Reported measurements

| compound | unit cell volume [Å³], measured |
|---|---|
| Pt3Fe (isoferroplatinum, Pm-3m, Z = 1) | 57.78 |
| HfRu (Pm-3m, 2 atoms per cell, diffraction) | 33.54 |